With PBEsol, we obtain for Ag3C4N4NaS4 (P1, triclinic) a density of 3.308 g/cm³, a mean distance to the nearest neighbour of 1.546 Å, a lattice constant a of 6.148 Å, a lattice constant b of 6.242 Å, a lattice constant c of 7.883 Å and a mean distance from the Na site to its first shell of neighbours of 2.302 Å.

With r2SCAN+rVV10, we obtain for the C12H10Cl3N2Sb(1-10) surface (P-1, triclinic) (H termination above Cl) a tensile surface stress averaged over directions of -0.1 N/m.

Calculations on PbTe3Tl4 (I4/mcm, tetragonal) with OFR2 yield a formation energy of -0.4 eV per atom.

Calculations on N at the O position (NO) in orthorhombic AgAlO2 (crystallographic site 4a located at 0.12, 0.17, 0.44) with HSE06 yield a transition level above valence band (0/-1) of 1.83 eV and a transition level below conduction band (0/-1) of 0.55 eV.

Calculations on H2Hg2O3 (P-3m1, trigonal) (with the lattice vectors of H2Cd2O3) with rVV10 yield a lowest optical phonon at the zone centre (negative if imaginary) of -222.8 cm⁻¹.

Calculations on Sb at the Se position (SbSe) in Ba2P2Se6 (P21/c, monoclinic) (at (0.33, 0.52, 0.26) on a 4e lattice site) with r2SCAN+rVV10 with HSE06 band edges yield a zero phonon line (electron capture at charge 0) of 1.74 eV, a relaxation energy (electron capture at charge 0) of 0.33 eV, a mean phonon energy (electron capture at charge 0) of 26 meV, a lower bound on the Huang Rhys factor (electron capture at charge 0) of 12.7, a classical barrier to nonradiative capture (electron capture at charge 0) of 1.53 eV and an emission peak if radiative (electron capture at charge 0) of 1.41 eV.

Calculations on Bi2FeSc6 (P-62m, hexagonal) with r2SCAN yield an electrons per atom (filled shells, Sc 3d) of 1.9, a band centre from the Fermi level (filled shells, Sc 3d) of -1.41 eV, an electrons per atom (filled shells, Fe 3d) of 6.8, a band centre from the Fermi level (filled shells, Fe 3d) of -2.44 eV, an electrons per atom (filled shells, Bi 6s) of 1.7 and a band centre from the Fermi level (filled shells, Bi 6s) of -11.49 eV.

Calculations on Al2S3 (Cmc21, orthorhombic) with r2SCAN+rVV10 and r2SCAN yield an electron Frohlich coupling of 1.02, an electron polaron binding of 56 meV, an electron polaron mass of 0.69 m_e, a hole Frohlich coupling of 1.96, a hole polaron binding of 111 meV and a mean longitudinal polar phonon of 54 meV.

Calculations on the OSnTi3(100) surface (Pm-3m, cubic) with r2SCAN yield a surface energy of 1.3 J/m².

With r2SCAN, we obtain for Li8PbSn2 (R-3m, rhombohedral) a states at Fermi level with spin-orbit coupling of 0.19 per eV per atom.

With r2SCAN, we obtain for O12P4RbSm (C2/c, monoclinic) a volume of 14 Å³ per atom. Experimentally, it has a volume of 13.73 Å³/atom (diffraction).

With r2SCAN+rVV10, we obtain for K3BP2 (C2/c) an elastic constant (C44) of 12.3 GPa, an elastic constant (C55) of 15.2 GPa, an elastic constant (C66) of 7.1 GPa, an elastic constant (C15) of -10.7 GPa, an elastic constant (C25) of 1.5 GPa and an elastic constant (C35) of 1.9 GPa.

With PET-MAD-S 1.6 (machine-learned potential), we obtain for AsRhTe (Pca21, orthorhombic) a bulk modulus of 122 GPa.

Calculations on F at the O position (FO) in O24Ti7Zr5 (Pc, monoclinic) with r2SCAN, against HSE06's band edges yield a defect's donor level, below the conduction-band bottom of 0.56 eV and a defect's deepest level, from the nearer band edge of 0.56 eV.

With r2SCAN, we obtain for Co3CuN (Pm-3m) a formation energy of 0.0 eV per atom.

With r2SCAN+rVV10 shifted to the HSE06 gap, we obtain for Sr(OH)Cl·2H2O (P4/nmm, tetragonal) a refractive index at 589 nm (across c) of 1.64 and a refractive index at 589 nm (along c) of 1.63.

With r2SCAN, we obtain for HfPd7Au4 (P-1) a states at the Fermi level of 0.35 per eV per atom.

With r2SCAN, we obtain for O2Sr (Immm, orthorhombic) (remark: elastically unstable) an elastic constant (C11) of 138 GPa, an elastic constant (C12) of 74.8 GPa, an elastic constant (C13) of 50.7 GPa, an elastic constant (C22) of 113 GPa, an elastic constant (C23) of 27.7 GPa and an elastic constant (C33) of 216 GPa.

Calculations on holes in As2Te2Se (R-3m) with HSE06 + SOC yield a Seebeck coefficient at 300 K (doping 1e+18 per cm³) of 520 μV/K, a Seebeck coefficient at 300 K (doping 1e+19 per cm³) of 325 μV/K, a Seebeck coefficient at 300 K (doping 1e+20 per cm³) of 156 μV/K and a Seebeck coefficient at 300 K (doping 1e+21 per cm³) of 56 μV/K.

Calculations on Co2Ge2Pr (I4/mmm, tetragonal) with r2SCAN yield a highest phonon frequency of 277 cm-1, a mean phonon frequency of 175 cm-1, a Debye temperature of the mean phonon frequency of 335 K, a widest phonon gap of 0 cm-1, a zero point energy of 32.5 meV/atom and an isochoric specific heat at 298 K of 0.289 J/(g K).

Calculations on electron carriers in Ag3Ga2InSe6 (I-4, tetragonal) with HSE06 + SOC yield a highest power factor over relaxation time (300 K) of 1.3 ×10¹⁰ W/(m K² s), a highest power factor over relaxation time (600 K) of 3.6 ×10¹⁰ W/(m K² s) and a highest power factor over relaxation time (900 K) of 6.4 ×10¹⁰ W/(m K² s).

With r2SCAN, we obtain for Fe4Ir3Pd (Pmmm, orthorhombic) a states at Fermi level with spin-orbit coupling of 0.48 per eV per atom.

Calculations on Tl2MnUTe4 (P2/m) with r2SCAN+rVV10 yield a nearest neighbours (Mn–Te) of 2.95 Å, a nearest neighbours (U–Te) of 3.04 Å and a nearest neighbours (Tl–Te) of 3.37 Å.

With r2SCAN, we obtain for Ag2O7W2 (P-1, triclinic) a formation energy of -1.7 eV per atom.